DFT results

compound, symmetry, system, theory, volume [Å³/atom], measured
double perovskite Na2LiAlH6, -, -, HSE, 9.7, -
Zn2GeSe4, I-42m, -, r²SCAN, 24.5, -
Sr6Y3Cu8FeO22, Pmm2, -, r²SCAN+U, 12.3, -
NbPd3, Fmmm, -, GGA-PBEsol, 15.0, NbPd3 (I4/mmm): volume 15.01 Å³/atom (diffraction)
Fe2P2O7 (iron(II) diphosphate), C2/m, -, r²SCAN+U, 18.1, "Fe2P2O7 (P21/c): volume 10.37 Å³/atom (296 K, diffraction)"
Sr2PdTiO6, Fm-3m, -, r²SCAN, 12.0, -
InSn4Bi, C2/m, -, r²SCAN, 28.8, -
Li2O (dilithium oxide), Fm-3m, -3% (110) biaxial strain, r²SCAN, 7.6, unstrained Li2O (Fm-3m): volume 8.23 Å³/atom (diffraction)
Sc6Bi3TeS2, C2/m, -, GGA-PBEsol, 22.5, -
Zr2NbAu, P4/mmm, -, MACE-MPA-0 (machine-learned potential), 20.3, -
ScMgHf2, P4mm, -, r²SCAN, 22.9, -
AgNiS2, P63/mmc, -, GGA-PBEsol, 16.9, -
ZrSi3, Cmcm, -, r²SCAN, 17.4, -
ReTiMo2Te8, Pmm2, -, rVV10, 26.8, -
CaLa4Cu6S10, P-1, -, r²SCAN, 19.9, -
BaTi2Te4, C2/m, -, r²SCAN, 32.4, -
Fr2MgH4, I4/mmm, -, r²SCAN+SOC, 20.5, -
TaAuZn2, Cmmm, -, BEEF-vdW, 16.5, -
CaSb4, P21/c, -, HSE, 36.4, -
Sc3In2Al2N7, R-3m, +1% biaxial strain in the (0001) plane, PET-OMat-S (machine-learned potential), 11.2, -
Hf4C3S, R-3m, -, r²SCAN, 13.8, -
beta-WB, Cmcm, -, optB86b-vdW, 10.4, WB (I41/amd): volume 10.27 Å³/atom (diffraction)
Ti6InSb, Pm-3, -, GGA-PBEsol, 17.3, -
K2MnI2Br2, C2/m, -, r²SCAN+U+rVV10, 35.1, -